Calculated properties

When tetragonal Mg₂ZnMoN₄ (magnesium zinc molybdenum nitride) (space group I4̄2m, No. 121) is calculated with r2SCAN shifted to the HSE06 gap, the static refractive index n(0) is 2.40, the electronic contribution to the dielectric constant is 5.77, the index of refraction n for 589 nm light is 2.52, the long-wavelength birefringence is 0.129, the 589 nm birefringence is 0.165 and the Abbe coefficient is 16.
When orthorhombic GaMgON (space group Pca2₁, No. 29) is calculated with r2SCAN shifted to the HSE06 gap, the static refractive index n(0) is 1.95, the electronic contribution to the dielectric constant is 3.81, the index of refraction n for 589 nm light is 2.00, the long-wavelength birefringence is 0.050, the 589 nm birefringence is 0.061 and the Abbe coefficient is 25.
We ran r2SCAN+rVV10 shifted to the HSE06 gap on monoclinic Cs₄HI₂Br (space group P2/m, No. 10) and found that its static refractive index n(0) is 1.67, its electronic contribution to the dielectric constant is 2.80, its index of refraction n for 589 nm light is 1.71, its long-wavelength birefringence is 0.009, its 589 nm birefringence is 0.010 and its Abbe coefficient is 26.
We ran r2SCAN shifted to the HSE06 gap on orthorhombic RbCuInF₆ (rubidium copper indium fluoride) (space group Imma, No. 74) and found that its static refractive index n(0) is 1.42, its electronic contribution to the dielectric constant is 2.01, its index of refraction n for 589 nm light is 1.43, its long-wavelength birefringence is 0.051, its 589 nm birefringence is 0.055 and its Abbe coefficient is 70.
We ran r2SCAN+U+rVV10 shifted to the HSE06 gap on (NH4)2Be2NiF8·6H2O (space group P21/c) and found that its static refractive index n(0) is 1.41, its electronic contribution to the dielectric constant is 1.99, its index of refraction n for 589 nm light is 1.42, its long-wavelength birefringence is 0.011, its 589 nm birefringence is 0.011 and its Abbe coefficient is 95.
When rhombohedral Sr₂BiBr (strontium bismuth bromide) (space group R3̄m, No. 166) is calculated with r2SCAN shifted to the HSE06 gap+SOC, the static refractive index n(0) is 2.67, the electronic contribution to the dielectric constant is 7.14, the index of refraction n for 589 nm light is 2.72, the long-wavelength birefringence is 0.039, the 589 nm birefringence is 0.476 and the threshold energy for direct absorption of 1 per micrometer is 0.95 eV.
We ran r2SCAN shifted to the HSE06 gap on Han purple (BaCuSi₂O₆) (space group I4/mmm, No. 139) and found that its static refractive index n(0) is 1.67, its electronic contribution to the dielectric constant is 2.78, its index of refraction n for 589 nm light is 1.69, its long-wavelength birefringence is 0.042, its 589 nm birefringence is 0.049 and its Abbe coefficient is 48.
When RbSnI2Br (space group P21/m) is calculated with r2SCAN+rVV10 shifted to the HSE06 gap, the static refractive index n(0) is 2.09, the electronic contribution to the dielectric constant is 4.37, the index of refraction n for 589 nm light is 2.22, the long-wavelength birefringence is 0.113, the 589 nm birefringence is 0.139 and the Abbe coefficient is 10.
We ran r2SCAN+U shifted to the HSE06 gap on tetragonal Rb₂BaFeO₄ (rubidium barium iron oxide) (space group I4̄, No. 82) and found that its static refractive index n(0) is 1.86, its electronic contribution to the dielectric constant is 3.47, its index of refraction n for 589 nm light is 1.94, its long-wavelength birefringence is 0.190, its 589 nm birefringence is 0.241 and its Abbe coefficient is 11.
We ran r2SCAN+U shifted to the HSE06 gap on Bi6FeTi4O18 (space group Fmm2) and found that its static refractive index n(0) is 2.42, its electronic contribution to the dielectric constant is 5.84, its index of refraction n for 589 nm light is 2.54, its long-wavelength birefringence is 0.119, its 589 nm birefringence is 0.127 and its threshold energy for direct absorption of 1 per micrometer is 2.54 eV.
We ran r2SCAN shifted to the HSE06 gap+SOC on alpha-HC(NH2)2SnI3 (space group Amm2) and found that its static refractive index n(0) is 2.57, its electronic contribution to the dielectric constant is 6.60, its index of refraction n for 589 nm light is 2.93, its long-wavelength birefringence is 0.109, its 589 nm birefringence is 0.124 and its threshold energy for direct absorption of 1 per micrometer is 0.92 eV. Experimentally, HC(NH2)2SnI3 (Amm2) has an electronic permittivity of 8 (film, doped, Drude-Lorentz fit of mid-infrared reflectance near 1710 cm-1).
We ran r2SCAN+U+rVV10 shifted to the HSE06 gap on hexagonal RbVCl₃ (rubidium vanadium chloride) (space group P6₃/mmc, No. 194) and found that its static refractive index n(0) is 1.75, its electronic contribution to the dielectric constant is 3.06, its index of refraction n for 589 nm light is 1.78, its long-wavelength birefringence is 0.060, its 589 nm birefringence is 0.069 and its Abbe coefficient is 41.
When K8ZnTl10 (space group P4/nnc) is calculated with r2SCAN shifted to the HSE06 gap, the static refractive index n(0) is 4.24, the electronic contribution to the dielectric constant is 18.0, the index of refraction n for 589 nm light is 3.75, the long-wavelength birefringence is 0.085, the 589 nm birefringence is 0.289 and the threshold energy for direct absorption of 1 per micrometer is 0.57 eV.
When cotunnite (lead dichloride) is calculated with r2SCAN+rVV10 shifted to the HSE06 gap, the static refractive index n(0) is 2.18, the electronic contribution to the dielectric constant is 4.75, the index of refraction n for 589 nm light is 2.26, the long-wavelength birefringence is 0.027, the 589 nm birefringence is 0.029 and the Abbe coefficient is 22. In the lab, it shows a refractive index of 2.217 (cotunnite, at 589 nm) and an electronic permittivity of 4.5 (square of refractive index).
We ran r2SCAN shifted to the HSE06 gap on cubic Tl₂PaTaO₆ (thallium protactinium tantalum oxide) (space group Fm3̄m, No. 225) and found that its static refractive index n(0) is 2.35, its electronic contribution to the dielectric constant is 5.50, its index of refraction n for 589 nm light is 2.43, its Abbe coefficient is 21, its threshold energy for direct absorption of 1 per micrometer is 3.56 eV and its theoretical optical absorption onset relative to Eg is 0.41 eV.
When tetragonal Rb₅Fe₃O₆ (rubidium iron oxide) (space group I4̄2d, No. 122) is calculated with r2SCAN+U shifted to the HSE06 gap, the static refractive index n(0) is 1.82, the electronic contribution to the dielectric constant is 3.30, the index of refraction n for 589 nm light is 1.88, the long-wavelength birefringence is 0.012, the 589 nm birefringence is 0.016 and the Abbe coefficient is 17.
We ran r2SCAN shifted to the HSE06 gap on orthorhombic TbCoH₄ (terbium cobalt hydride) (space group Cmcm, No. 63) and found that its static refractive index n(0) is 2.92, its electronic contribution to the dielectric constant is 8.54, its index of refraction n for 589 nm light is 3.45, its long-wavelength birefringence is 0.071, its 589 nm birefringence is 0.307 and its threshold energy for direct absorption of 1 per micrometer is 2.04 eV.
We ran r2SCAN+rVV10 shifted to the HSE06 gap on Bi4MnSe7 (space group Cm) and found that its static refractive index n(0) is 3.82, its electronic contribution to the dielectric constant is 14.6, its index of refraction n for 589 nm light is 5.06, its long-wavelength birefringence is 0.421, its 589 nm birefringence is 0.866 and its threshold energy for direct absorption of 1 per micrometer is 1.50 eV.
When monoclinic CuPuCl₆ (copper plutonium chloride) (space group C2/m, No. 12) is calculated with r2SCAN+rVV10 shifted to the HSE06 gap, the static refractive index n(0) is 1.98, the electronic contribution to the dielectric constant is 3.91, the index of refraction n for 589 nm light is 2.08, the long-wavelength birefringence is 0.180, the 589 nm birefringence is 0.259 and the threshold energy for direct absorption of 1 per micrometer is 2.94 eV.
We ran r2SCAN+rVV10 shifted to the HSE06 gap on triclinic C₂₃H₁₆S (space group P1̄, No. 2) and found that its static refractive index n(0) is 1.97, its electronic contribution to the dielectric constant is 3.87, its index of refraction n for 589 nm light is 2.08, its long-wavelength birefringence is 0.546, its 589 nm birefringence is 0.695 and its Abbe coefficient is 9.2.
We ran r2SCAN shifted to the HSE06 gap on monoclinic InNaGe₂O₆ (space group C2/c, No. 15) and found that its static refractive index n(0) is 1.76, its electronic contribution to the dielectric constant is 3.09, its index of refraction n for 589 nm light is 1.78, its long-wavelength birefringence is 0.015, its 589 nm birefringence is 0.015 and its Abbe coefficient is 42.
We ran r2SCAN shifted to the HSE06 gap on cubic Cd₆PdO₈ (cadmium palladium oxide) (space group Fm3̄m, No. 225) and found that its static refractive index n(0) is 2.26, its electronic contribution to the dielectric constant is 5.10, its index of refraction n for 589 nm light is 2.38, its threshold energy for direct absorption of 1 per micrometer is 3.24 eV, its theoretical optical absorption onset relative to Eg is 1.71 eV and its threshold energy for direct absorption of 10 per micrometer is 3.63 eV.
We ran r2SCAN shifted to the HSE06 gap on trigonal Rb₃SrZn₂F₉ (rubidium strontium zinc fluoride) (space group P3̄m1, No. 164) and found that its static refractive index n(0) is 1.47, its electronic contribution to the dielectric constant is 2.17, its index of refraction n for 589 nm light is 1.48, its long-wavelength birefringence is 0.002, its 589 nm birefringence is 0.002 and its Abbe coefficient is 99.
We ran r2SCAN+rVV10 shifted to the HSE06 gap on Cs3Tm2BiTe6 (space group C2/m) and found that its static refractive index n(0) is 2.66, its electronic contribution to the dielectric constant is 7.07, its index of refraction n for 589 nm light is 3.00, its long-wavelength birefringence is 0.167, its 589 nm birefringence is 0.290 and its Abbe coefficient is 5.3.